First-principles data

Calculations on RbCoTeO$_6$ (space group P312) with r2SCAN+U yield a Co–O nearest-neighbor distance of 1.86 Å, a Te–O nearest-neighbor distance of 1.93 Å and a Rb–O nearest-neighbor distance of 2.88 Å.
With r2SCAN+D4, we obtain for the (001) facet of LiZnSiO$_3$(OH) (space group P2$_1$) a surface ionization energy of 7.74 eV.
Calculations on ZnBeSe$_2$ (space group I$\bar{4}$2d) with DFT-r2SCAN (remark: signs depend on the cell's orientation) yield a second harmonic generation (SHG) coefficient d$_{14}$ of 11.0 pm/V.
Calculations on CoCd (space group P6/mmm) (spins parallel) with MS-PBEl yield an average volume per atom of 17.7 Å³ per atom.
Calculations on NaCoSeS (space group R3m) with DFT-r2SCAN yield a ΔH$_f$ of -0.74 eV per atom.
With DFT-HSE06, we obtain for the Sn–vacancy complex (SnIn–VO) in bixbyite indium oxide (space group Ia$\bar{3}$) an E$_b$ for $\mathrm{Sn_{In}}^{+1}$ + $\mathrm{Va_{O}}^{+2}$ ⇌ ($\mathrm{Sn_{In}}$–$\mathrm{Va_{O}}$)$^{+3}$ (isolated defects minus complex) of -0.94 eV and an E$_b$ for $\mathrm{Sn_{In}}^{+1}$ + $\mathrm{Va_{O}}^{+1}$ + e⁻ ⇌ ($\mathrm{Sn_{In}}$–$\mathrm{Va_{O}}$)$^{+1}$ (isolated defects minus complex) of -0.05 eV.
Calculations on CuAgSb (space group F$\bar{4}$3m) with DFT-r2SCAN yield a mean atoms-in-molecules (AIM) basin volume for Cu of 13.4 Å3, a mean atoms-in-molecules (AIM) basin volume for Ag of 19.3 Å3 and a mean atoms-in-molecules (AIM) basin volume for Sb of 25.7 Å3.
With Boltzmann equation in r2SCAN, we obtain for IrPTe (space group P213) (temperature: 300) a r2SCAN direction-averaged lattice thermal conductivity κ$_L$ at room temperature of 36.3 W/(m·K), a minimum principal component of κ$_{ph}$(300 K) from the BTE at the r²SCAN level of 36.31 W/(m·K), a lattice thermal conductivity anisotropy ratio κ$_{max}$/κ$_{min}$ at room temperature (BTE, r2SCAN) of 1.00, a r2SCAN BTE mode-averaged phonon linewidth normalized by frequency at room temperature of 0.20 % and a relative coherence contribution to the lattice thermal conductivity at room temperature (BTE, r2SCAN) of 0.21 %.
Calculations on RuIrPd$_2$ (space group R3m) with DFT-r2SCAN yield a ħω_p of 6.41 eV, a v$_F$,rms of 4.38 ×10⁵ m/s, a ρ$_0$ × λ of 6.08 ×10⁻¹⁶ Ω m², a lowest Drude plasma frequency of 5.69 eV, a largest principal plasma frequency of 6.74 eV and a resistivity scaling figure of merit ρλ for the best axis of 5.56 ×10⁻¹⁶ Ω m².
Calculations on Ni17O24 (space group P2/m) with r2SCAN+U yield a crystal density of 5.60 g/cm³ and a formation energy with respect to competing phases of 45 meV atom⁻¹.
Calculations on Sc$_3$RuPt$_2$ (space group P$\bar{3}$m1) with DFT-r2SCAN yield a number of electrons in occupied 3d states per Sc atom of 1.8, a scandium 3d band centre (filled states only, Fermi level at zero) of -2.90 eV, a number of electrons in occupied 4d states per Ru atom of 7.6, a ruthenium 4d band centre (filled states only, Fermi level at zero) of -2.17 eV, a number of electrons in occupied 5d states per Pt atom of 9.0 and a platinum 5d band centre (filled states only, Fermi level at zero) of -4.10 eV.
With HSE06 with spin–orbit coupling, we obtain for hole transport in BaAuScSe$_3$ (space group P2$_1$/m) an absolute Seebeck coefficient S(T = 900 K) at doping level N = 1e+18 cm⁻³ of 396 μV/K, an absolute Seebeck coefficient S(T = 900 K) at doping level N = 1e+19 cm⁻³ of 397 μV/K, an absolute Seebeck coefficient S(T = 900 K) at doping level N = 1e+20 cm⁻³ of 210 μV/K and an absolute Seebeck coefficient S(T = 900 K) at doping level N = 1e+21 cm⁻³ of 51 μV/K.
With DFT-r2SCAN, we obtain for La4Ni2Hg3 (space group P2/m) a mean atoms-in-molecules (AIM) basin volume for La of 23.7 Å3, a mean atoms-in-molecules (AIM) basin volume for Ni of 19.0 Å3 and a mean atoms-in-molecules (AIM) basin volume for Hg of 32.0 Å3.
With HSE06 with spin–orbit coupling, we obtain for hole transport in Hg$_2$GeO$_4$ (space group Fddd) a maximum S²σ/τ at room temperature of 21 ×10¹⁰ W/(m K² s), a maximum S²σ/τ at 600 K of 29 ×10¹⁰ W/(m K² s) and a maximum S²σ/τ at 900 K of 30 ×10¹⁰ W/(m K² s).
With DFT-r2SCAN, we obtain for Sc$_4$Ni$_3$Pd (space group R$\bar{3}$m) a K$_0$ of 117 GPa.
With DFT-r2SCAN, we obtain for Sc$_2$MgCo$_5$B$_2$ (space group P4/mbm) a number of electrons in occupied 3d states per Sc atom of 1.9, a scandium 3d band centre (filled states only, Fermi level at zero) of -2.11 eV, a number of electrons in occupied 3d states per Co atom of 7.9, a cobalt 3d band centre (filled states only, Fermi level at zero) of -1.70 eV, a number of electrons in occupied 2p states per B atom of 2.8 and a boron 2p band centre (filled states only, Fermi level at zero) of -3.86 eV.
With r2SCAN+rVV10, we obtain for WO(SO4)2 (space group P21/c) a calculated bandgap energy of 4.23 eV.
With DFT-r2SCAN, we obtain for RuOF$_3$ (space group P2$_1$2$_1$2$_1$) a specific heat at constant volume at 298 K of 0.548 kJ/(kg K).
With DFT-r2SCAN, we obtain for La$_2$IrO$_6$ (space group P2$_1$/c) a Pugh's ratio B/G of 2.12, a longitudinal sound velocity of 4.29 km/s, a transverse acoustic velocity of 2.31 km/s, a Debye-averaged speed of sound of 2.58 km/s, a θ$_D$ of 314 K and a theoretical minimum κ$_L$ of 0.83 W/(m·K).
With r2SCAN+U, we obtain for Mn$_2$GaCr$_3$O$_8$ (space group R$\bar{3}$m) an in-plane electron effective mass m*$_{ab}$ of 0.98 m0 and a m$_e$*[001] of 1.1 m0.
Calculations on the cubic AcH$_2$ (111)/cubic NaBr (100) contact, coincidence cell 3 with r2SCAN+rVV10 with HSE06 band edges (remark: this method failed a lab check: a barrier's change between two metals on one substrate) yield an n-type Schottky barrier of 0.577 eV and a p-type Schottky barrier of 4.76 eV.
With DFT-r2SCAN, we obtain for Pt3Ge2 (space group Cmcm) an average volume per atom of 16.2 Å³ per atom. In the lab, Pt3Ge2 (Pnma) shows a volume of 15.83 Å³/atom (diffraction).
With r2SCAN+U+rVV10, we obtain for TlFeO2Br2 (space group Pmm2) a ΔH$_f$ of -0.94 eV per atom.
Calculations on antisite In on the Te sublattice (InTe) in AgInTe$_2$ (silver indium telluride) (space group I$\bar{4}$2d) (in the growth limit that most favours this defect) with r2SCAN+rVV10 with HSE06 band edges yield a charge-state +3 formation energy (E$_F$ at the VB maximum) of 1.86 eV, a charge-state +2 formation energy (E$_F$ at the VB maximum) of 1.77 eV, a charge-state +1 formation energy (E$_F$ at the VB maximum) of 1.51 eV, a charge-state 0 formation energy (E$_F$ at the VB maximum) of 2.01 eV, a charge-state -1 formation energy (E$_F$ at the VB maximum) of 2.81 eV and a charge-state -2 formation energy (E$_F$ at the VB maximum) of 4.53 eV.